| Crystal | Space group | Case | Functional | Remark | Result | experiment |
|---|---|---|---|---|---|---|
| TlSrPS4 | Pnma | - | r2SCAN+rVV10 | - | highest phonon frequency 590 cm-1; highest longitudinal phonon frequency at gamma 590 cm-1; mean phonon frequency 210 cm-1; Debye temperature of the mean phonon frequency 403 K; widest phonon gap 114 cm-1; zero point energy 39.0 meV/atom | - |
| AgCuGa2Se2Te2 | No. 5 | N_Te, defect formation energy minimized over growth conditions | r2SCAN+rVV10 with HSE06 band edges | - | formation energy with Fermi level at valence band top (charge 0) 2.72 eV; formation energy with Fermi level at valence band top (charge -1) 2.76 eV | - |
| intermetallic MnRu2PtNi4 | No. 123 | - | MACE-MPA-0 (machine-learned potential) | - | energy of formation 0.05 eV per atom | - |
| CaMgAg4 | F-43m | - | HSE06 | - | density of states within about 0.2 eV of the Fermi level 0.449 states/eV per atom | - |
| As3B7Sb4 | No. 146 | - | PET-MAD-S 1.6 (machine-learned potential) | - | elastic constant C44 88.91 GPa; Poisson's ratio (Hill average) 0.171; Vickers hardness (empirical estimate) 14.82 GPa; longitudinal speed of sound in a polycrystal 6.518 km/s; transverse speed of sound in a polycrystal 4.107 km/s; elastic Debye temperature 533.5 K | - |
| C14H12ClCuN2O4 | No. 15 | - | r2SCAN+rVV10 | - | quadrupole coupling size (Cu) 93.7 MHz; highest NQR line (Cu) 47.0 MHz; field gradient Vzz (Cl) 6.40 ×10²¹ V/m²; field gradient's asymmetry (Cl) 0.17; quadrupole coupling size (Cl) 12.6 MHz; highest NQR line (Cl) 6.35 MHz | - |
| calcium manganese nitride Ca3MnN3 | No. 63 | - | r2SCAN and HSE06 | - | electronic permittivity 6.32; ionic permittivity 12.4; refractive index 2.51; birefringence 0.271; reflectance below the gap 0.186; electronic polarisability 16.2 Å³ per formula unit | - |
| As2SeS2 | P21/c | interstitial H | DD-RSH-CAM | - | transition level above valence band (+1/-1) 1.50 eV; transition level below conduction band (+1/-1) 0.45 eV | - |
| barium rhodium selenide Ba4RhSe | No. 12 | - | r2SCAN+rVV10 | - | computed layer band gap 0.00 eV | - |
| spinel Ni3O4 | - | - | r2SCAN+U | - | electrons per atom (filled shells, Ni 3d) 8.1; band centre from the Fermi level (filled shells, Ni 3d) -3.72 eV; electrons per atom (filled shells, O 2p) 5.1; band centre from the Fermi level (filled shells, O 2p) -3.96 eV | - |
| Cl2Eu7F12 | No. 174 | Eu 3d5/2 level | HSE06 | - | binding energy from the valence band top 1120.89 eV | - |
| intermetallic NbW2MoCo8 | No. 115 | V_Co[0] (site 2 of 2), 24-atom host supercell | AM05 | - | density of states within about 0.4 eV of the Fermi level 1.679 states/eV per atom; spin polarisation near the Fermi level -8.38 %; net spin moment of the cell 6.697 μB; largest spin moment on one atom 0.736 μB | - |
| CaMnSiCO6 | R3 | - | PBEsol+DMFT | - | largest lasting moment of a d shell in the paramagnet 4.868 μB; largest instantaneous moment of a d shell 4.881 μB | - |
| (010) GeMn2S4 surface | No. 62 | top layer MnGeS2, then S, from the bulk band edges | HSE06 | - | surface electron affinity 3.69 eV | - |
| Cl4F2Rb2Ti | No. 12 | - | r2SCAN+rVV10 | - | volume 24.5 Å³ per atom | - |
| yttrium iron gallium germanide Y2Fe2GaGe3 | No. 38 | - | r2SCAN | - | energy of formation -0.55 eV per atom | - |
| intermetallic CaSc2Au3 | No. 123 | - | r2SCAN | - | states at the Fermi level per eV per atom of its element (Ca 3d) 0.44; states at the Fermi level per eV per atom of its element (Sc 3d) 0.81; states at the Fermi level per eV per atom of its element (Au 5d) 0.076 | - |
| lead platinum titanium oxide PbPtTiO6 | No. 163 | - | HSE06 | - | computed band gap 1.69 eV | - |
| HfZrZn2Cu2Al2 | P-4m2 | - | TM | doubtful: it includes the strain energy of another functional's geometry | energy of formation -0.23 eV per atom | - |
| Ba2MgC6O6N6 | R-3 | electrons | r2SCAN + spin-orbit coupling | - | highest power factor over relaxation time (300 K) 12 ×10¹⁰ W/(m K² s); highest power factor over relaxation time (600 K) 17 ×10¹⁰ W/(m K² s); highest power factor over relaxation time (900 K) 18 ×10¹⁰ W/(m K² s) | - |
| sodium barium oxide Na2Ba2O3 | No. 194 | - | r2SCAN+rVV10 | - | computed band gap 3.38 eV | - |
| C5H5NO3 | No. 62 | pressurized to 1 GPa | r2SCAN+D3(BJ) | - | lattice constant a 7.145 Å; lattice constant b 5.936 Å; lattice constant c 11.87 Å; density 1.677 g/cm³; mean distance to the nearest neighbour 1.164 Å; shortest distance from C to its first shell of neighbours 1.081 Å | C5H5NO3 (Pnma): a = 7.254, b = 6.47, c = 12.273 Å (293 K, diffraction, on the paper's own axes) |
| BiIO3Te | No. 14 | - | r2SCAN+rVV10 | - | energy above hull 0.0 meV/atom; cohesive energy 3.62 eV/atom; density 6.81 g/cm³; formation energy with spin-orbit coupling -1.024 eV/atom | - |
| Cs4H4S3Te | No. 8 | cell parameters taken from Rb4H4TeS3 | r2SCAN | - | lowest optical phonon at the zone centre (negative if imaginary) 10.79 cm⁻¹ | - |
| thallium ytterbium sulfide Tl3YbS3 | No. 11 | - | r2SCAN+rVV10 shifted to the HSE06 gap | - | refractive index at long wavelengths 2.94; electronic permittivity 8.64; refractive index at 589 nm 2.04; birefringence at long wavelengths 0.355; birefringence at 589 nm 0.976; onset of direct absorption at 1 per μm 1.57 eV | - |
| AgBO4Zn2 | No. 121 | - | derived from HSE06, and from the study of self-trapping (r2SCAN+rVV10, with the carrier's self-interaction removed), with any spin-orbit correction | - | computed band gap, with any spin-orbit shift, less the depth of the self-trapped hole's level 0.96 eV | - |
| Bi4TeS5 | C2/m | - | r2SCAN+rVV10 | - | elastic constant (C44) 33.9 GPa; elastic constant (C55) 11.5 GPa; elastic constant (C66) 12.7 GPa; elastic constant (C15) -7.2 GPa; elastic constant (C25) -10.6 GPa; elastic constant (C35) -14.4 GPa | - |
| ruthenium aluminum phosphide Ru2AlP | No. 63 | - | r2SCAN | - | elastic constant (C11) 323 GPa; elastic constant (C12) 185 GPa; elastic constant (C13) 113 GPa; elastic constant (C22) 333 GPa; elastic constant (C23) 169 GPa; elastic constant (C33) 452 GPa | - |
| MnInCl6 | C2 | - | r2SCAN+U+rVV10 shifted to the HSE06 gap | - | computed onset above band gap 0.15 eV; onset of direct absorption at 10 per μm 2.56 eV; direct absorption at 589 nm 0.00 per μm; efficiency of an ideal solar cell 0.5 μm thick by direct absorption 18.2 % | - |
| Na3Ho2BiO6 | C2/m | - | r2SCAN | 4f levels left out | computed least direct gap 3.82 eV | - |
| PbSn3Te4 | Pm-3m | - | r2SCAN+rVV10 | - | energy above hull 5 meV/atom; cohesive energy 3.27 eV/atom; density 6.88 g/cm³; formation energy with spin-orbit coupling -0.300 eV/atom | - |
| Cd4ZnS5 | R3m | Li on Cd's site, site 3a at 0 0 0.2 | HSE06 | further charges may be stable | transition level above valence band (+1/-1) 0.28 eV; transition level below conduction band (+1/-1) 1.92 eV | - |